{"formula": "Fe4Ni", "sg": "I4/mmm", "case": "(001)-oriented surface, 7.1 Å film", "xc": "PBE", "magnetic moment [μB per atom]": 2.35}
{"formula": "Cu2MgSiS4", "sg": "I-4", "xc": "r2SCAN", "magnetic moment [μB per atom]": 0.00}
{"formula": "Ti4CrSi3", "sg": "I4/mcm", "xc": "r2SCAN", "magnetic moment [μB per atom]": 0.00}
{"formula": "CaIr2BeSi", "sg": "I4mm", "xc": "PBEsol", "magnetic moment [μB per atom]": 0.00}
{"formula": "Ra2LuAsO6", "sg": "Fm-3m", "xc": "r2SCAN", "magnetic moment [μB per atom]": 0.00}
{"formula": "K4PbO4", "sg": "Cmcm", "xc": "r2SCAN", "magnetic moment [μB per atom]": 0.00}
{"formula": "NaRuIF5", "sg": "P-1", "xc": "r2SCAN+rVV10", "magnetic moment [μB per atom]": 0.00}
{"formula": "otavite (cadmium carbonate)", "sg": "R-3c", "xc": "r2SCAN", "magnetic moment [μB per atom]": 0.00}
{"formula": "BaMoS4", "sg": "I41/a", "xc": "r2SCAN", "magnetic moment [μB per atom]": 0.00}
{"formula": "VB4", "sg": "Immm", "xc": "r2SCAN", "magnetic moment [μB per atom]": 0.00}
{"formula": "CsFe2F7", "sg": "Amm2", "xc": "r2SCAN+U", "magnetic moment [μB per atom]": 0.00}
{"formula": "RuPo2", "sg": "Pbcn", "xc": "r2SCAN+rVV10", "magnetic moment [μB per atom]": 0.00}
{"formula": "Ta3Ni", "sg": "Pm-3m", "case": "on the lattice of Mo3Ni", "xc": "PBEsol", "magnetic moment [μB per atom]": 0.00}
{"formula": "LiTlO2", "sg": "Pmc21", "xc": "r2SCAN", "magnetic moment [μB per atom]": 0.00}
{"formula": "AgAsS2", "sg": "C2/c", "xc": "r2SCAN", "magnetic moment [μB per atom]": 0.00}
{"formula": "wurtzite AlN", "sg": "P63mc", "xc": "r2SCANh", "magnetic moment [μB per atom]": 0.00}
{"formula": "MoAl11", "sg": "P-31m", "xc": "r2SCAN", "magnetic moment [μB per atom]": 0.00}
{"formula": "YPtAl", "sg": "Pnma", "xc": "PBE", "magnetic moment [μB per atom]": 0.00}
{"formula": "LiAgPdCl6", "sg": "P312", "xc": "r2SCAN", "magnetic moment [μB per atom]": 0.00}
{"formula": "LiTiRuGe", "sg": "F-43m", "xc": "r2SCAN", "magnetic moment [μB per atom]": 0.17}
{"formula": "Mn3As2", "sg": "P-3m1", "xc": "r2SCAN+rVV10", "magnetic moment [μB per atom]": 0.00, "experimental value": "Mn3As2 (C2/m): saturation moment per atom 0.1938 μB (magnetometry)"}
{"formula": "Cr4Ge2O9", "sg": "C2", "xc": "r2SCAN+U", "magnetic moment [μB per atom]": 0.00}
{"formula": "Ca3PtN", "sg": "Pm-3m", "xc": "r2SCAN+rVV10", "magnetic moment [μB per atom]": 0.00}
{"formula": "zinc thioaluminate (ZnAl2S4)", "sg": "Fd-3m", "xc": "r2SCAN", "magnetic moment [μB per atom]": 0.00}